Computed values

Crystal; Space group; System; Functional; Remark; Result; experimental value
Nd28C2O41; P-1, No. 2; -; r2SCAN meta-GGA; -; heat of formation -3.46 eV/atom; -
Sr2BiScO6; P21/c, No. 14; Sr-site vacancy, in the growth that favours it most; r2SCAN with HSE06 band edges; -; "formation energy at the VBM for charge state +2 2.73 eV; formation energy at the VBM for charge state +1 3.40 eV; formation energy at the VBM for charge state -1 5.76 eV; formation energy at the VBM for charge state -2 6.95 eV"; -
Sm4GaSbS9; Aea2, No. 41; -; r2SCAN meta-GGA; -; "cell parameter a 13.695 Å; unit cell dimension b 14.084 Å; lattice parameter c 14.335 Å"; a = 13.64, b = 13.983, c = 14.166 Å (293 K, diffraction, on the paper's own axes)
CdSO4; Cmcm, No. 63; holes in the valence band; r2SCAN + spin-orbit coupling; -; "(PF/τ)_max (300 K) 11 ×10¹⁰ W/(m K² s); (PF/τ)_max (600 K) 28 ×10¹⁰ W/(m K² s); (PF/τ)_max (900 K) 38 ×10¹⁰ W/(m K² s)"; -
Ba4SnP4; P42/nmc, No. 137; -; r2SCAN+rVV10; -; "frequency of the highest phonon mode 327 cm^-1; zone-center wavenumber νLO of the highest longitudinal mode 327 cm^-1; first moment of the normalized phonon density of states 138 cm^-1; ΘD from the first moment of the phonon DOS 264 K; largest gap in the phonon spectrum 73 cm^-1; zero-point energy 25.6 meV per atom"; -
CaLaSn; P4/nmm; -; r2SCAN meta-GGA; -; total magnetic moment per atom 0.34 μB/atom; -
Cs2KI3; P-3m1, No. 164; -; HSE06 hybrid DFT; -; computed electronic band gap 4.93 eV; -
RbGaCr2O8; C2/m, No. 12; Ba substituting for Rb; r2SCAN with HSE06 band edges; further charges may be stable; "(0/+) CTL above the VBM 2.57 eV; (0/+) CTL below the CBM 1.19 eV"; -